First-principles data

According to r2SCAN, the hafnium tin sulfide HfSnS2 (R-3m) has a DOS at E_F of 0.46 per eV per atom.
At the r2SCAN level, the scandium telluride Sc3Te (Pnma) shows a largest sphere-integrated spin magnetic moment of 0.22 μ_B, an average spin splitting within 1 eV below the valence band maximum of 0.028 eV, a mean spin splitting ⟨ΔE_s⟩ of the empty bands (lowest 1 eV) of 0.026 eV and a min E(other magnetic orders) − min E(altermagnetic orders) of 7.4 meV per magnetic atom.
At the r2SCAN level, Zr6Ru5Cu (Immm) shows a L* (CIELAB colour) of 75, an a* of 3, a b* value of 1 and a chroma in the CIE L*a*b* colour space of 3.
At the PBEsol level, the Zr-Pd-Ga compound ZrPdGa (P-6m2) (on the lattice of NbPdGa) shows a mean magnitude of the group velocity on the Fermi surface of 5.440 10⁵ m/s, a directionally averaged bare plasma frequency of 5.273 eV, a Drude plasma frequency for light polarized in the basal plane of 3.562 eV, a ħω_p,c of 7.618 eV, a bulk resistivity × MFP, directional mean of 10.81 10⁻¹⁶ Ω m² and an in-plane ρλ product of 21.54 10⁻¹⁶ Ω m².
At the r²SCANh level, double perovskite barium zinc tungstate shows a cell parameter a of 8.109 Å. Experimentally, it has a = 8.118 Å (powder XRD).
According to r2SCAN, Cu2Sb-type manganese aluminum germanide (P4/nmm) has a root-mean-square band velocity at E_F of 4.85 10⁵ m/s, an ω_p,a of 3.54 eV, an intraband plasma frequency for b-axis polarisation of 3.54 eV and a Drude plasma frequency for E ∥ c of 3.65 eV.
According to r2SCAN, the barium molybdenum oxide BaMo2O4 (Cmcm) has a density ρ of 7.468 g cm⁻³, a ⟨d_NN⟩ of 2.145 Å, a cell parameter a of 3.434 Å, a b-axis lattice constant of 9.829 Å, a c lattice constant of 10.36 Å and an average nearest-neighbor distance around Ba (CN = 6) of 2.676 Å.
According to PBEsol, WZ indium monophosphide has a lowest ω_opt(Γ) (< 0 if imaginary) of 50.23 cm⁻¹.
At the r2SCAN level, the W-Cr-Ni compound WCr2Ni9 (P4/mmm) shows an interband ε_2 averaged over 800–2500 nm of 53.
At the r2SCAN level, GeNb3(PO4)6 (R3) shows a hole effective mass in the ab plane of 18 mₑ and a c-axis hole effective mass of 4.0 mₑ.
At the r²SCAN+rVV10 level, amorphous Ge29Si9Sn12Te50 (remark: a learned potential made the glass) shows a harmonic specific heat at 100 K of 0.186 J/g·K, a harmonic specific heat at 150 K of 0.212 J/g·K, a harmonic specific heat at 200 K of 0.224 J/g·K, a harmonic specific heat at 250 K of 0.231 J/g·K, a harmonic specific heat at 300 K of 0.235 J/g·K and a harmonic specific heat at 400 K of 0.239 J/g·K.
At the r2SCAN level, CdEuB5O10 (P2_1/c) shows an RMS atomic displacement (B, a axis, 298 K) of 0.073 Å, an rms displacement of B along the b axis at 298 K of 0.068 Å, a 298 K rms displacement ⟨u_c²⟩^(1/2) of boron atoms of 0.073 Å, an RMS atomic displacement (O, a axis, 298 K) of 0.081 Å, an rms displacement of O along the b axis at 298 K of 0.077 Å and a 298 K rms displacement ⟨u_c²⟩^(1/2) of oxygen atoms of 0.082 Å.